Simulation summary

HSE06+D3 gives monoclinic potassium superoxide (C2/c, #15) a highest Γ-point phonon frequency without LO–TO splitting (HSE06) of 1288 1/cm, a dS/dΩ of the strongest Raman line with ω > 50 cm⁻¹ (HSE06) of 140.4 10⁻⁹ per cm and steradian, a fraction of the total integrated Raman intensity in the strongest peak (HSE06) of 30 % and a sum of HSE06 scattering efficiencies of all Raman peaks above 50 cm⁻¹ excluding longitudinal optical phonons of 474.8 10⁻⁹ per cm and steradian. When KO2 (I4/mmm) is measured, the highest zone-centre phonon is 1141 cm⁻¹ (300 K, Raman).